r2SCAN run on triclinic K2AgAcF8 (P-1, no. 2) finished: conduction-band effective mass = 35.00 m_0
HSE06 run on PbHg4S4Se (R3m), on the lattice of CdHg4S4Se finished: calculated Eg (direct) = 0.911 eV
RPA@r²SCAN run on hexagonal LiCaCO3F (P-6m2, no. 187) finished: E_f = -2.45 eV/atom
r2SCAN run on monoclinic PbZnP2O7 (P2_1/c, no. 14) finished: maximum polar-mode LO frequency ωLO = 1184 cm^-1
r2SCAN run on rhombohedral B7NP6 (R3, no. 146), in the unit cell of B7NAs6 finished: lowest Γ-point phonon frequency excluding acoustic modes (imaginary reported as negative) = 299.2 cm^-1, average high-frequency dielectric constant = 8.706, orientationally averaged refractive index in the long-wavelength limit = 2.951, birefringence (ne − no) = 0.002
r2SCAN run on tetragonal Ta5GaGe2 (I4/mcm, no. 140) finished: partial DOS of Ta 5d states at EF per eV and Ta atom = 0.23, partial DOS of Ga 4s states at EF per eV and Ga atom = 0.002, partial DOS of Ga 4p states at EF per eV and Ga atom = 0.029, partial DOS of Ge 4s states at EF per eV and Ge atom = 0.002, partial DOS of Ge 4p states at EF per eV and Ge atom = 0.047
r²SCAN+rVV10 run on orthorhombic PtSeO4 (Cmcm, no. 63), P = 2.5 GPa finished: calculated Eg (direct) = 0.723 eV
r²SCAN+rVV10 run on K3SnTe3 (P21/c) finished: electron effective mass mn* (density of states) = 2.0 m_0, effective density of states in the conduction band at 300 K = 7.2e+19 cm⁻³, energy distance from the lowest conduction band to the next = 0.10 eV, effective mass (holes) = 0.91 m_0, valence-band density-of-states effective mass = 2.0 m_0, effective density of states in the valence band at 300 K = 6.9e+19 cm⁻³
r2SCAN run on tetragonal Cs2Ba(O2)2 (I-42d, no. 122) finished: conduction-band effective mass = 2.40 m_0
r2SCAN run on monoclinic Ni4B3 (001), B termination above 2 Ni and, on the other side, Ni termination above B finished: average surface formation energy = 2.11 J m-2, mean direction-averaged surface stress (tensile positive) = 3.1 N/m
vdW-DF run on LaInPo2 (Amm2), (010) surface, 8.9 Å film finished: E_vac − E_CBM = 3.67 eV
r²SCAN+rVV10 run on cubic Fr2PbCl6 (Fm-3m, no. 225) finished: convex hull distance ΔE_hull = 0.0 meV/atom, density ρ = 4.97 g/cc, formation enthalpy with spin-orbit coupling = -1.635 eV/atom
r2SCAN run on tetragonal La2Cu3Ga5 (P-4m2, no. 115) finished: partial DOS of La 5d states at EF per eV and La atom = 0.71, partial DOS of La 4f states at EF per eV and La atom = 0.078, partial DOS of Cu 3d states at EF per eV and Cu atom = 0.12, partial DOS of Ga 4s states at EF per eV and Ga atom = 0.038, partial DOS of Ga 4p states at EF per eV and Ga atom = 0.30
r2SCAN run on monoclinic Ca2ZrTiN4 (31-1) (P2/m, no. 10), Ca2ZrTiN4 termination above Ca2ZrTiN4 finished: perpendicular relaxation of the outermost nitrogen atoms away from the slab's central plane = -0.04 Å, perpendicular relaxation of the outermost zirconium atoms away from the slab's central plane = -0.16 Å, perpendicular relaxation of the outermost calcium atoms away from the slab's central plane = 0.22 Å, perpendicular relaxation of the outermost titanium atoms away from the slab's central plane = -0.34 Å
BEEF-vdW run on cubic LiNbIrAl (F-43m, no. 216), neutral Li antisite on the Ir site (LiIr), relative to the pure elements, supercell of 32 atoms finished: formation energy = 4.63 eV
r2SCAN run on orthorhombic Mn2CoSn (Imm2, no. 44) finished: maximum local magnetic moment = 3.71 μ_B, magnetization = 0.00 T, absolute value of the spin polarization at EF = 0.00 % [experimental value: Mn2CoSn (F-43m): saturation moment per atom 0.745 μB (polycrystal, 5 K, SQUID)]
r2SCAN run on orthorhombic V3NiB5 (Cmcm, no. 63) (remark: the magnetic order is undecided) finished: maximum local magnetic moment = 0.21 μ_B, magnetization = 0.05 T, absolute value of the spin polarization at EF = 9 %, energy of the lowest non-ferromagnetic order relative to the ferromagnetic state = 0.0 meV per magnetic atom
r2SCAN run on orthorhombic W3Mo2Cr (Cmmm, no. 65) finished: nearest-neighbour W–Cr distance = 2.64 Å, nearest-neighbour W–Mo distance = 2.68 Å
r2SCAN run on tetragonal Cu2MnInS4 (I-42m, no. 121) finished: root-mean-square displacement of copper along the c axis at 298 K = 0.126 Å, root mean square atomic displacement (Cu, ⊥ c, 298 K) = 0.119 Å, root-mean-square displacement of manganese along the c axis at 298 K = 0.108 Å, root mean square atomic displacement (Mn, ⊥ c, 298 K) = 0.108 Å, root-mean-square displacement of indium along the c axis at 298 K = 0.109 Å, root mean square atomic displacement (In, ⊥ c, 298 K) = 0.108 Å
r²SCAN + SOC run on tetragonal Ti2Ni2AlBi (I-42d, no. 122) finished: spin splitting ΔEVB = 0.00 meV, conduction-electron spin splitting = 11 meV, conduction band spin splitting parameter αc = 0.24 eV Å
r2SCAN run on cubic Zr3TiO (Pm-3m, no. 221) finished: elastic stiffness constant C11 = 225 GPa, elastic stiffness constant C12 = 95.0 GPa, elastic stiffness constant C44 = 82.3 GPa
r2SCAN run on monoclinic strontium monofluorophosphate (P2_1/c, no. 14) finished: electron polaron coupling constant α = 3.31, stabilisation energy of the electron polaron = 160 meV, conduction-band polaron mass = 1.0 m_0, Fröhlich polaron coupling constant for holes = 14.1, mean LO phonon frequency ωLO = 46 meV
the study of a defect (r²SCAN, along one configuration coordinate) run on orthorhombic YNbO2(SeO3)2 (Cmce, no. 64), Ga atom occupying a Se lattice site (GaSe) finished: full width at half maximum of the defect emission at 300 K = 0.50 eV, Huang-Rhys factor of the defect = 8.6
PET-OMAD-S+D3(BJ) (machine-learned potential) run on orthorhombic KInS2 (Pna2_1, no. 33) finished: mean atomic volume = 25.8 Å³ per atom [experimental value: KInS2 (C2/c): volume 27.91 Å³/atom (diffraction)]